Simulation summary

Task: estimate the DFT-HSE06 result for tetragonal BeCN2 (I-42d, No. 122) (pressure: 12 GPa).
Answer: calculated minimum direct band gap 5.706 eV

Q: What does evGW@r²SCAN give for trigonal Zn4SSe3 (P3m1, No. 156) (-0.5% (0001) biaxial strain)?
A: The calculated minimum direct band gap is 3.094 eV.

Task: estimate the DFT-HSE06 result for Rb3NbO8 (I-42m).
Answer: calculated minimum direct band gap 4.795 eV, polycrystalline shear modulus in the Voigt-Reuss-Hill approximation 13.22 GPa, E_VRH 34.42 GPa, single-crystal elastic constant C11 68.49 GPa, single-crystal elastic constant C12 20.30 GPa and single-crystal elastic constant C13 15.39 GPa

Task: estimate the SG4 result for orthorhombic GaAlAsSb (Pmm2, No. 25) (-2.4% equibiaxial strain in (001), other strain components zero) (remark: doubtful: the gap is so narrow that the bands may be crossed or inverted).
Answer: calculated minimum direct band gap 0.337 eV

Task: estimate the PBE0-1/3 result for BaMgO2 (Pnma).
Answer: calculated minimum direct band gap 6.352 eV

Task: estimate the LDA+U result for Cs2UO2Cl4 (C2/m) (+1.5% biaxial strain in the (001) plane).
Answer: calculated minimum direct band gap 3.112 eV

Q: What does GW (G₀W₀@HSE06) give for Cd3Y2O6 (R3m)?
A: The calculated minimum direct band gap is 2.560 eV.

Q: What does DFT-HSE06 give for tetragonal Mg2SnGeN4 (I-4, No. 82)?
A: The calculated minimum direct band gap is 3.005 eV, the hole effective mass mh* harmonically averaged over directions is 0.542 m_e, the polycrystalline shear modulus in the Voigt-Reuss-Hill approximation is 77.33 GPa, the E_VRH is 198.1 GPa, the single-crystal elastic constant C11 is 215.4 GPa and the single-crystal elastic constant C12 is 107.9 GPa.

Q: What does DFT-r2SCAN give for Be2Mg2Se3S (Cm)?
A: The calculated minimum direct band gap is 3.315 eV.

Task: estimate the DFT-HSE06 result for the monoclinic KBiO2 (100) surface (C2/c, No. 15) (15.9-Å-thick slab).
Answer: calculated minimum direct band gap 2.944 eV

Q: What does DFT-HSE06 give for rhombohedral Ga2Al2BP5 (R3m, No. 160) (+1% (10-10) biaxial strain)?
A: The calculated minimum direct band gap is 1.573 eV.

Task: estimate the DFT-HSE06 result for MgCd2HgSTe3 (Pm).
Answer: calculated minimum direct band gap 0.787 eV

Task: estimate the optPBE-vdW result for rhombohedral Sc2SiGeTe6 (R3, No. 146).
Answer: calculated minimum direct band gap 1.006 eV

Task: estimate the HSEsol result for CdSiO3 (P21/c) (-1% uniaxial strain along [010]).
Answer: calculated minimum direct band gap 4.337 eV
As measured, unstrained CdSiO3 (P21/c) has a band gap of 5.1 eV (powder, 10 K, synchrotron UV-VUV luminescence excitation edge).

Task: estimate the WC result for trigonal RbLiTeBr6 (P312, No. 149) (in the unit cell of RbLiTeCl6).
Answer: calculated minimum direct band gap 2.483 eV

Q: What does HSE06+D3 give for C6H8B2Te4 (P-1)?
A: The calculated minimum direct band gap is 2.409 eV.